DFT results

Compound & Space group & System & Functional & Remark & Result & lab value \\
\hline
dolomite-type MgSn(BO3)2 & - & - & DFT-HSE06 & - & calculated smallest valence-to-conduction band separation at the same k-point 6.00 eV; calculated density 4.51 g cm⁻³; decomposition energy ΔE_d (compound minus competing phases) -18 meV atom⁻¹ & - \\
Ni2Al2Si & P2/m & - & DFT-r2SCAN & - & calculated density 5.12 g cm⁻³; decomposition energy ΔE_d (compound minus competing phases) 15 meV atom⁻¹; energy of cohesion 4.82 eV atom⁻¹; DOS at the Fermi level 0.21 per eV per atom & - \\
Tl2SnP2S6 & P-3 & - & rev-vdW-DF2 & - & decomposition energy ΔE_d (compound minus competing phases) 38 meV atom⁻¹ & - \\
Li3Sb & Fm-3m & +5.4% shear strain between [001] and [110] & DFT-PBEsol & without LO-TO splitting & highest optical phonon frequency at Γ 380 cm-1 & - \\
YGaN2 & P-4m2, No. 115 & at 5 GPa & rSCAN & - & V/N 14.2 Å^3/atom & - \\
zinc-blende GaP & F-43m, No. 216 & - & GFN1-xTB (tight binding) & - & V/N 22.5 Å^3/atom & volume = 20.24 Å³/atom (diffraction) \\
4H-SiC, doped with 10^18.5 cm⁻³ B, grown at 1500 °C with anion share 1 & - & - & r²SCAN & in holes, at the solubility limit & log10 of the doping limit in cm⁻³ 18.01 & - \\
CsCl-type IrAl & - & -0.5% biaxial strain in the (001) plane & DFT-PBEsol & - & electron-phonon resistivity at 300 K 3.6 μΩ cm & - \\
RuIrAgCu & P3m1, No. 156 & - & DFT-PBEsol & - & a-axis length 2.702 Å; lattice constant c 8.842 Å; calculated density 13.81 g cm⁻³; avg. NN distance r_NN 2.628 Å & - \\
antifluorite K2Se & - & - & DFT-PBEsol & - & VRH Poisson's ratio 0.290; longitudinal wave velocity of the polycrystalline aggregate 3.530 km/s; polycrystalline shear wave velocity 1.921 km/s; θ_D from the mean sound velocity 192.5 K & - \\
β-cristobalite SiO2 & I-42d & +1.5% biaxial strain in the (001) plane, other dimensions held & DFT-PBE & - & ε_s 3.9 & unstrained SiO2 (amorphous, vitreous silica): static permittivity = 3.8 (293 K) \\
Ba & Fm-3m, No. 225 & - & MACE-MPA-0 (machine-learned potential) & - & V/N 63.3 Å^3/atom & Ba (Im-3m): volume = 63.44 Å³/atom (300 K, diffraction) \\
Ta3O7F & Cmmm, No. 65 & - & a learned potential, harmonic, on a structure that the potential relaxed and DFT didn't & - & lowest Γ-point optical phonon frequency from a machine-learned potential (negative if imaginary) -130 cm-1; highest zone-centre mode wavenumber from an ML force field neglecting LO/TO splitting 909 cm-1; lowest cell-doubling zone-boundary phonon frequency (MLIP, imaginary modes shown as negative) -89 cm-1; MLIP minimum phonon frequency ω_min (negative if imaginary, otherwise 0) -130 cm-1; MLIP maximum phonon frequency 1068 cm-1 & - \\
HgBO2 & Cmce, No. 64 & - & r²SCAN+rVV10 & - & V/N 13.0 Å^3/atom & - \\
MoReS4 & Pm & sheet, 3 layers & PBE+D3(BJ) & - & cleavage energy 0.60 J/m² & - \\
InAl2P2As & I-4m2, No. 119 & +1.5% biaxial strain in the (001) plane & PET-OMAD-S (machine-learned potential) & - & strain energy 3.085 meV atom⁻¹; mean in-plane stress (negative in compression) 1.436 GPa & - \\